compound	space group	case	functional	remark	result	lab value
Sr5V6O18	Cmmm, no. 65	-	r2SCAN	-	magnetization M 0.00 μB/atom	-
orthorhombic La2TiO5	-	carriers: electrons	HSE06	-	HSE06 electron effective mass along the lightest direction 1.47 m₀; assured DOS mass m_d* for electrons from HSE06 4.03 m₀; n-type Fermi surface complexity factor N_v*K* from HSE06 2.1; assured Fermi surface complexity factor for electrons from HSE06 2.1; HSE06 minimum direct CB1–CB2 splitting near the CBM 0.00 eV; smallest vertical energy difference, up to 5 eV, between the electron band and the next band near the conduction band edge in HSE06 0.00 eV	-
Ti5AuAl2	I4/mmm	-	r2SCAN	-	density of states at the Fermi level with spin-orbit coupling 0.70 per eV per atom	-
Sc2GeS4	Pnma, no. 62	-	r²SCAN with spin–orbit coupling	-	undoped a-axis Seebeck coefficient at 900 K -594 uV/K	-
In4BPAs4	Imm2	-	TPSS	-	density of states within about 0.2 eV of the Fermi energy 0.066 states/eV per atom	-
InP	-	cadmium-phosphorus pair (Cd_In–P_In)	r2SCAN	-	E_b (energy cost of separating the pair) for (Cd_In–P_In)⁺ from Cd_In⁻ + P_In²⁺ 0.61 eV; E_b (energy cost of separating the pair) for (Cd_In–P_In)⁰ from Cd_In⁻ + P_In⁺ 0.38 eV; E_b (energy cost of separating the pair) for (Cd_In–P_In)⁻ from Cd_In⁻ + P_In⁰ 0.16 eV	-
Sr5Ge2N6	C2/c, no. 15	carbon dopant on a nitrogen site (C_N), site 8f at 0.22 0.07 0.44	r²SCAN with HSE06 band edges	-	emission FWHM at 300 K for hole capture in charge state -1 0.47 eV	-
Tb5CuBi3	P-62m, no. 189	-	r²SCAN+rVV10	metallic, and in good metals electrons carry most of the heat	Pugh's ratio B/G 2.27; longitudinal acoustic velocity 3.24 km/s; shear wave velocity 1.71 km/s; average speed of sound 1.91 km/s; Debye temperature 191 K; minimum lattice thermal conductivity 0.42 W/m-K	-
Ca2Mn2Ge2C	C2/m, no. 12	-	PET-OMat-S (machine-learned potential)	-	bulk modulus 65 GPa	-
C12H32CuF2N4O4	P-1, no. 2	-	r²SCAN+rVV10	-	E_hull 94 meV per atom; cohesive energy E_c 4.17 eV/atom; mass density 1.58 g/cm^3	-
RaHfS3	Pm-3m, no. 221	-	r²SCAN+rVV10	-	DOS effective mass m_d* of the conduction band 1.1 m₀; effective DOS N_c (T = 300 K) 2.8e+19 cm⁻³; energy separation to the next conduction band 0.00 eV; effective hole mass 0.92 m₀; DOS effective mass m*_DOS (holes) 3.2 m₀; valence band effective density of states N_v at 300 K 1.5e+20 cm⁻³	-
In0.0625Al0.4375Ga0.5Sb/GaSb heterostructure grown on Al0.9375Ga0.0625Sb(001)	-	-	HSE06 with spin–orbit coupling	-	band offset CBM(GaSb) − CBM(In0.0625Al0.4375Ga0.5Sb) -0.396 eV; band offset VBM(In0.0625Al0.4375Ga0.5Sb) − VBM(GaSb) -0.231 eV; calculated energy gap of In0.0625Al0.4375Ga0.5Sb 1.104 eV; calculated energy gap of GaSb 0.477 eV	-
KLiO	Cmce	+1.5% shear strain between [100] and [010]	r2SCAN	-	lowest Γ-point phonon frequency excluding acoustic modes (imaginary reported as negative) 28.55 1/cm; mean clamped-ion dielectric constant 2.836; direction-averaged n(0) 1.684	-
HfTi3O8	P-1, no. 2	hafnium vacancy (V_Hf), in the growth that favours it most	r²SCAN with HSE06 band edges	-	formation energy at the VBM for charge state +2 4.09 eV; formation energy at the VBM for charge state +1 4.97 eV; formation energy at the VBM for charge state 0 5.97 eV; formation energy at the VBM for charge state -1 7.57 eV; formation energy at the VBM for charge state -3 11.14 eV; formation energy at the VBM for charge state -4 12.47 eV	-
TiPd9Zn2	P4/mmm, no. 123	-	r2SCAN	-	imaginary part of the interband dielectric function at 0.5 eV 80; imaginary part of the interband dielectric function at 0.75 eV 52; imaginary part of the interband dielectric function at 1 eV 29; imaginary part of the interband dielectric function at 1.25 eV 28; imaginary part of the interband dielectric function at 1.5 eV 32; imaginary part of the interband dielectric function at 2 eV 36	-
BaCaMgAsP	Cmc21, no. 36	positive charge carriers (holes)	r²SCAN with spin–orbit coupling	The undoped crystal's own electrons and holes change the coefficient by 10 μV/K or more up to 10¹⁸ per cm³ at 900 K, and the second set's often at heavier doping and lower temperature too. Those values hang on the gap, and on giving electrons and holes the same relaxation time. r2SCAN usually makes a gap too narrow. HSE06 gives these bands a gap of 1.29 eV	maximum power factor divided by relaxation time at 300 K with a Seebeck coefficient magnitude of at least 100 μV/K 4.8 ×10¹⁰ W/(m K² s)	-
SiS2F12	Pnnm, no. 58	-	HSE06	-	calculated minimum direct energy gap 7.46 eV	-
MnNi4Ga	C2/m, no. 12	-	r2SCAN	-	elastic shear modulus 73.6 GPa; elastic modulus (E) 195 GPa; Poisson's ratio (μ) 0.32; mass density 8.75 g/cm^3; bulk modulus B 183 GPa; elastic anisotropy index Aᵁ 1.8	-
CaAl2S4	Fddd, no. 70	-	r²SCANh	-	calculated band gap E_g 4.53 eV	band gap = 4.83 eV (single crystal, 13 K, optical absorption)
BaCuSnSb	Cmcm, no. 63	(001) surface plane, 12.0 Å film	PET-MAD-S 1.6 (machine-learned potential)	-	surface energy 0.52 J/m^2	-
BaLaPuO6	P-31c, no. 163	-	r²SCAN+U	-	Pu 6d orbital occupancy per atom 1.6; occupied Pu 6d band center relative to the valence band maximum -2.91 eV; Pu 5f orbital occupancy per atom 4.7; occupied Pu 5f band center relative to the valence band maximum -1.68 eV; O 2p orbital occupancy per atom 4.6; occupied O 2p band center relative to the valence band maximum -1.75 eV	-
UAuGe	P63/mmc, no. 194	-	r2SCAN	-	reflectance (λ = 450 nm) 45 %; reflectance (λ = 550 nm) 50 %; reflectance (λ = 633 nm) 52 %; reflectance (λ = 650 nm) 51 %	-
EuB2H6	C2/m, no. 12	-	r2SCAN	-	E_hull 14 meV per atom; cohesive energy E_c 3.60 eV/atom; mass density 3.89 g/cm^3	-
TiCr5Tl2	P-4m2, no. 115	-	r2SCAN	doubtful	mean nearest-neighbour distance 2.316 Å; lattice constant a 5.008 Å	-
TaNbFe2	P4/mmm, no. 123	-	r2SCAN	-	magnetization M 0.52 μB/atom	-
Gd3MgO	Pm-3m	-	r2SCAN	-	mass density 7.29 g/cm^3; decomposition energy ΔE_d (compound minus competing phases) 24 meV per atom; cohesive energy E_c 4.58 eV/atom; N(E_F) 0.65 per eV per atom	-
Zr2TiNb2N5	I4mm, no. 107	oxygen dopant on a nitrogen site (O_N) (next to 2 Nb and 4 Zr), 1 in 25	GAM	doubtful: it includes the strain energy of another functional's geometry	substitution energy -2.56 eV	-
Y2ScRhAl3Ge2	Amm2, no. 38	-	r2SCAN	-	elastic shear modulus 75.9 GPa; elastic modulus (E) 183 GPa; Poisson's ratio (μ) 0.21; mass density 5.39 g/cm^3; bulk modulus B 103 GPa; elastic anisotropy index Aᵁ 0.29	-
BiTeI	P21/m, no. 11	antisite tellurium on the iodine sublattice (Te_I), in equilibrium with the phases into which the crystal would decompose	r²SCAN+rVV10 with HSE06 band edges	further charges may be stable	formation energy at the VBM for charge state 0 0.97 eV; formation energy at the VBM for charge state -1 1.19 eV	-
K4MgF5	I4/m, no. 87	-	HSE06	-	calculated band gap E_g 0.00 eV	-
In3Ga2AsSb4	Imm2	-	PET-MAD-S 1.6 (machine-learned potential)	-	lowest Γ-point phonon frequency excluding acoustic modes (imaginary reported as negative) 36.96 1/cm; mean κ_lat (T = 300 K) 10.90 W/m-K; average lattice thermal conductivity of the isotopically pure crystal at 300 K 10.97 W/m-K	-
CaAu2GeS4	I222, no. 23	-	r2SCAN	-	mass density 5.476 g/cm^3; mean nearest-neighbour distance 2.335 Å; lattice constant a 6.310 Å; lattice constant b 6.980 Å; lattice parameter c 8.742 Å; Au-site bond length averaged over the 5 nearest neighbours 2.877 Å	-